r2SCAN meta-GGA gives La$_3$Fe$_4$Al$_2$ in C2/m an energy above hull of 194 meV/atom, a cohesive energy of 4.20 eV/atom, a states at Fermi level of 0.68 per eV per atom, an unenhanced Sommerfeld coefficient of 14.49 mJ/(mol K²) and a density of 5.88 g/cm³.

r2SCAN+rVV10 gives CH$_5$FO$_4$PSc in P2$_1$2$_1$2$_1$ a vibrational entropy (50 K) of 13 J/(mol K), a vibrational entropy (100 K) of 47 J/(mol K), a vibrational entropy (200 K) of 118 J/(mol K), a vibrational entropy (298 K) of 178 J/(mol K), a vibrational entropy (600 K) of 321 J/(mol K) and a vibrational entropy (1000 K) of 451 J/(mol K).

r2SCAN+rVV10 gives Ag$_2$ZnSiTe$_4$ in I-4 a vibrational entropy (50 K) of 72.8 J/(mol K), a vibrational entropy (100 K) of 156.8 J/(mol K), a vibrational entropy (200 K) of 271.2 J/(mol K), a vibrational entropy (298 K) of 345.6 J/(mol K), a vibrational entropy (600 K) of 481.6 J/(mol K) and a vibrational entropy (1000 K) of 583.2 J/(mol K).

r2SCAN meta-GGA predicts that Zr6PtSb2 in P-62m has an energy above hull of 0.0 meV/atom, a cohesive energy of 5.81 eV/atom, a states at Fermi level of 0.65 per eV per atom, an unenhanced Sommerfeld coefficient of 13.77 mJ/(mol K²), a density of 8.26 g/cm³ and a formation energy with spin-orbit coupling of -0.822 eV/atom.

PBEsol+DMFT gives NiSbSe in Pmn2$_1$ an electronic heat capacity coefficient γ of 5.976 mJ/(mol K²).

r2SCAN meta-GGA gives Sm$_3$ReO$_7$ in Amm2 a vibrational entropy (50 K) of 23 J/(mol K), a vibrational entropy (100 K) of 72 J/(mol K), a vibrational entropy (200 K) of 169 J/(mol K), a vibrational entropy (298 K) of 250 J/(mol K), a vibrational entropy (600 K) of 419 J/(mol K) and a vibrational entropy (1000 K) of 553 J/(mol K).

r2SCAN meta-GGA gives PtGaO4 in I41md an energy above hull of 34 meV/atom, a cohesive energy of 4.46 eV/atom, a states at Fermi level of 0.14 per eV per atom, an unenhanced Sommerfeld coefficient of 2.04 mJ/(mol K²), a density of 8.74 g/cm³ and a formation energy with spin-orbit coupling of -1.170 eV/atom.

r2SCAN meta-GGA gives HfZnGe in I4/mmm an energy above hull of 0.0 meV/atom, a cohesive energy of 4.37 eV/atom, a states at Fermi level of 0.33 per eV per atom, an unenhanced Sommerfeld coefficient of 2.31 mJ/(mol K²), a density of 10.36 g/cm³ and a formation energy with spin-orbit coupling of -0.462 eV/atom.

r2SCAN meta-GGA predicts that Co2FeAl in Fm-3m has an energy above hull of 0.0 meV/atom, a cohesive energy of 4.82 eV/atom, a states at Fermi level of 0.23 per eV per atom, an unenhanced Sommerfeld coefficient of 2.12 mJ/(mol K²) and a density of 7.36 g/cm³.

PBEsol+DMFT gives SrTiPt in P4/nmm an electronic heat capacity coefficient γ of 7.140 mJ/(mol K²).

r2SCAN meta-GGA predicts that TiTa2Rh5 in Pbam has an energy above hull of 11 meV/atom, a cohesive energy of 6.65 eV/atom, a states at Fermi level of 0.72 per eV per atom, an unenhanced Sommerfeld coefficient of 13.60 mJ/(mol K²), a density of 12.85 g/cm³ and a formation energy with spin-orbit coupling of -0.677 eV/atom.

r2SCAN meta-GGA predicts that NaZn$_{13}$ in Fm-3c has an energy above hull of 0.0 meV/atom, a cohesive energy of 1.53 eV/atom, a states at Fermi level of 0.11 per eV per atom, an unenhanced Sommerfeld coefficient of 3.5 mJ/(mol K²) and a density of 6.60 g/cm³.

r2SCAN meta-GGA gives SrNiGeN in P4/nmm an energy above hull of 0.0 meV/atom, a cohesive energy of 4.44 eV/atom, a states at Fermi level of 0.30 per eV per atom, an unenhanced Sommerfeld coefficient of 2.80 mJ/(mol K²) and a density of 5.94 g/cm³.

r2SCAN meta-GGA gives hcp zirconium (Zr) a vibrational entropy (50 K) of 4.4 J/(mol K), a vibrational entropy (100 K) of 14.2 J/(mol K), a vibrational entropy (200 K) of 28.8 J/(mol K), a vibrational entropy (298 K) of 38.3 J/(mol K), a vibrational entropy (600 K) of 55.4 J/(mol K) and a vibrational entropy (1000 K) of 68.0 J/(mol K). In the lab, it shows a standard entropy of 38.9 J/(mol K) (hcp, 298 K).

r2SCAN meta-GGA gives ordered Zr$_{0.25}$Ti$_{0.75}$As in P3m1 an energy above hull of 9 meV/atom, a cohesive energy of 5.02 eV/atom, a states at Fermi level of 0.44 per eV per atom, an unenhanced Sommerfeld coefficient of 2.08 mJ/(mol K²) and a density of 6.14 g/cm³.

r2SCAN+DMFT at 600 K with a fixed double counting, paramagnetic gives LiTi$_2$O$_4$ spinel (double counting: fixed, bands: r2scan, kelvin: 600) a paramagnet's gap by DMFT of 0.0 eV, a mass enhancement by DMFT of 1.41, an electronic heat capacity coefficient γ by DMFT, per formula unit of 11.7 mJ/(mol K²), a paramagnet's largest lasting local moment along one axis by DMFT of 0.18 μB and a largest instantaneous local moment along one axis by DMFT of 1.26 μB. Experiment gives LiTi2O4 (Fd-3m) a Sommerfeld coefficient of 19.18 mJ/(mol K²) (from 8 to 20 K, from the heat capacity, on a polycrystal).

r2SCAN meta-GGA gives ScHfCoSi$_2$ in C2/m an energy above hull of 3 meV/atom, a cohesive energy of 5.72 eV/atom, a states at Fermi level of 0.41 per eV per atom, an unenhanced Sommerfeld coefficient of 4.80 mJ/(mol K²), a density of 7.21 g/cm³ and a formation energy with spin-orbit coupling of -0.829 eV/atom.

PET-MAD, harmonic, on a structure that the potential relaxed and DFT didn't gives Sr2YSnN3 in P21/m a ratio of the lowest phonon gap's upper edge to its lower (1 if there is no gap) by a learned potential of 1.03, a zero-point energy by a learned potential of 46.4 meV per atom and a vibrational entropy at 298 K by a learned potential of 184.8 J/(mol K).

PBEsol+DMFT predicts that V2TeSe6 in P-31m has an electronic heat capacity coefficient γ of 115.92 mJ/(mol K²).

r2SCAN meta-GGA gives YScS$_2$ in P4/mmm a mean linear thermal expansion coefficient at 300 K of 12.90 10⁻⁶/K, a mean Grüneisen parameter at 300 K of 2.001, a heat capacity at constant pressure at 300 K of 94.56 J/(mol K) and an entropy at 298.15 K of 117.80 J/(mol K).

r2SCAN+rVV10 gives amorphous 68Ga$_2$O$_3$·32In$_2$O$_3$ (remark: a learned potential made the glass) a vibrational entropy at 300 K of 2.43 k_B per atom and a zero-point energy of 67.8 meV/atom.

PBEsol+DMFT gives CoPtAs in P4/nmm an electronic heat capacity coefficient γ of 2.616 mJ/(mol K²).

PBEsol+DMFT predicts that Ti$_2$Cr$_2$C$_3$ in C2/m has an electronic heat capacity coefficient γ of 15.820 mJ/(mol K²).

r2SCAN meta-GGA predicts that ScHfAu in C2/m has an energy above hull of 100 meV/atom, a cohesive energy of 5.09 eV/atom, a states at Fermi level of 0.74 per eV per atom, an unenhanced Sommerfeld coefficient of 5.22 mJ/(mol K²), a density of 11.27 g/cm³ and a formation energy with spin-orbit coupling of -0.513 eV/atom.